Computed values

At the DFT-r2SCAN level, Y7RuBr12 in R-3 shows an average spin moment per Ru atom including induced moments of 0.10 μB.
At the DFT-r2SCAN level, Hf4AgAu in P4/mmm shows an avg. Im ε_inter for λ from 800 to 2500 nm of 32.
According to DFT-r2SCAN, MgIrCuZn in Pmmm has a CIE 1976 lightness of 77, a CIE 1976 a* coordinate of 3, a b* of 2 and a CIELAB chroma C* of 3.
At the DFT-HSE06 level, a H_i center in BiZn2VO6 in P-1 shows a charge-state transition level (0/1+) referenced to the VBM of 2.92 eV and a charge-state transition level (0/1+) under the CBM of 1.12 eV.
According to SevenNet-0 (machine-learned potential), Cu2ZnIn2Se3S2 in Cm has an E_form of -0.51 eV atom⁻¹.
At the PBEsol+DMFT level, Zr2Mo2C3N in R-3m shows a largest long-lived d-shell local moment in the paramagnetic state of 0.181 μB, a max. instantaneous d moment of 1.773 μB and a mass enhancement m*/m of 1.145.
According to r2SCAN+rVV10, bcc Mo (110) on an orthorhombic InVO4 (001) substrate has a shortest interatomic distance across the interface of 2.12 Å and an interface dipole Δ of 0.74 eV.
At the an optimally tuned hybrid (PBE-based) level, PbCuAsS3 in Pmn21 shows a tuned fraction of short-range exact exchange of 23.1 % and a spread of the WF selected for tuning of 4.09 Å².
According to DFT-HSE06, SrPtF6 in Fm-3m (+4.5% biaxial strain in the (001) plane, other dimensions held) (remark: doubtful) has a hole conductivity effective mass (directional harmonic mean) of 7.639 m₀.
At the DFT-HSE06 level, a B_C center in HfNb3CN2 in C2 (1 in 5) shows a density of states N(E) averaged over approximately EF ± 0.4 eV of 0.306 states/eV per atom.
According to DFT-r2SCAN, RuPt in R-3m has an elastic constant C11 of 554 GPa, an elastic constant C12 of 206 GPa, an elastic constant C13 of 164 GPa, an elastic constant C33 of 462 GPa, an elastic constant C44 of 83.3 GPa and an elastic constant C14 of 18.0 GPa.
At the r2SCAN+U+rVV10 level, TlCuMn2Cl8 in P-3 shows a calculated minimum vertical gap between the valence and conduction bands of 0.34 eV and a calculated energy gap including spin-orbit interaction of 0.23 eV.
According to Boltzmann equation in the hybrid HSE06, LiLuF4 in I4_1/a (temperature: 300) has a directionally averaged HSE06 κL at 300 K of 4.8 W m-1 K-1, a lattice thermal conductivity along the least conductive direction at 300 K (BTE, HSE06) of 4.45 W m-1 K-1, a lattice thermal conductivity anisotropy ratio κ_max/κ_min at 300 K (BTE, HSE06) of 1.22, an average phonon broadening relative to mode frequency at 300 K from the BTE with the HSE06 hybrid functional of 2.50 % and a relative weight of the Wigner coherence term in κ_lat at 300 K (BTE with the HSE06 hybrid functional) of 9.42 %. Experimentally, it has a thermal conductivity of 6 W/(m K) (scheelite, 300 K).
At the DFT-HSE06 level, AlIn3N2PAs in P1 (-1% uniaxial strain along [001]) shows a volume of 18.8 A^3/atom.
At the DFT-r2SCAN level, Fe4Ni15Cu in P4/mmm shows a principal component of the electric field gradient at the copper site of 0.22 ×10²¹ V/m², an asymmetry parameter of the electric field gradient at Cu of 0.00, a size of the Cu NMR quadrupolar coupling CQ of 1.17 MHz and a highest Cu NQR frequency of 0.583 MHz.
At the SOGGA11 level, a H_i^0 center in MnFePt2Ni12 in P4/mmm (32-atom cell) (remark: doubtful: the average over energy may be far from the value at the Fermi level itself, and can even change the other way) shows a spin polarization P close to the Fermi level of -27.91 %.
According to DFT-r2SCAN, Fe2TiSn in P4/mmm has a volume of 15.4 A^3/atom. In the lab, Fe2TiSn (Fm-3m) shows a volume of 14.01 Å³/atom (diffraction).
According to WC, a Bi_Ge center in Zn2GeSiN4 in I-4 (1 in 4) (remark: doubtful: it includes the strain energy of another functional's geometry) has a substitution energy E_sub of 4.29 eV.
At the SevenNet-0 (machine-learned potential) level, Co4Cu in R-3m shows a C44 of 13.11 GPa, a Hill-averaged Poisson ratio of 0.420, a polycrystalline longitudinal sound velocity of 5.453 km s⁻¹, a S-wave velocity of the polycrystalline material of 2.026 km s⁻¹ and a ΘD (elastic) of 307.2 K.
At the HSE06+D3 level, B2 ScAl shows an E_form of -0.51 eV atom⁻¹.
According to DFT-PBEsol, Ir2NiCoAl4 in Cmmm has a compression modulus of 213 GPa.
According to r2SCAN + SOC, holes in La3SbO7 in Cmcm has a Seebeck coefficient at 600 K and a carrier concentration of 1e+18 cm⁻³ of 715 μV K⁻¹, a Seebeck coefficient at 600 K and a carrier concentration of 1e+19 cm⁻³ of 516 μV K⁻¹, a Seebeck coefficient at 600 K and a carrier concentration of 1e+20 cm⁻³ of 319 μV K⁻¹ and a Seebeck coefficient at 600 K and a carrier concentration of 1e+21 cm⁻³ of 133 μV K⁻¹.
According to DFT-r2SCAN, Zr3NiO in Cmcm (at 300 K) has a 3rd-order/2nd-order force ratio in percent for thermal displacements with classical statistics of 16, a Γ_4ph as a percentage of Γ_total for heat-carrying phonons of 4 and a coherences' conductivity κC as a percentage of total lattice thermal conductivity of 3.
At the DFT-r2SCAN level, Mn3RuIr12 in P4/mmm shows an average net Bader charge per Mn atom of 1.02 e, an average net Bader charge per Ru atom of 0.41 e and an average net Bader charge per Ir atom of -0.29 e.
At the r2SCAN+rVV10 level, In2Se5 in I4/m (remark: without LO-TO splitting) shows an ω_max(Γ) of 246 cm^-1.
According to DFT-r2SCAN, Cu3Cr4Te8 in Imm2 has a largest local moment of 3.15 μB, a saturation magnetisation μ_0M_s of 0.36 T, a modulus of the electron spin polarization P(EF) of 37 % and an energy advantage of parallel spin alignment over the best alternative arrangement of 19 meV per magnetic atom.
At the DFT-r2SCAN level, K2BaSrO3 in P2_1/m (no spin) shows a crystal density of 3.31 g/cm³ and an energy of cohesion of 3.99 eV atom⁻¹.
At the DFT-r2SCAN level, Yb2Te2S2O13 in P-1 shows a hole effective mass along the c axis of 24 m₀ and a hole effective mass along a direction 24° from [1−10] of 41 m₀.
At the DFT-r2SCAN level, Cu2AgZn6 in C2/m shows a compression modulus of 112 GPa.
According to r2SCAN+rVV10, perovskite CsCaCl3 has a hull distance of 0.0 meV per atom, an energy of cohesion of 4.08 eV atom⁻¹ and a crystal density of 3.00 g/cm³. Measurements on CsCaCl3 (Pm-3m) find a density of 2.9 g/cm³.
According to r2SCAN + SOC, C12H18N4O2 in C2/c has a spin-orbit-induced spin splitting in the valence band of 0.00 meV, a valence-band spin-splitting strength αv of 0.00 eV Å, an energy separation of the spin-split conduction bands of 0.00 meV and a conduction band spin splitting parameter αc of 0.00 eV Å.
According to DFT-r2SCAN, Ti6Pd5Pt in Immm has a Ti-projected spin moment magnitude from a calculation with spin-orbit coupling of 0.63 μB.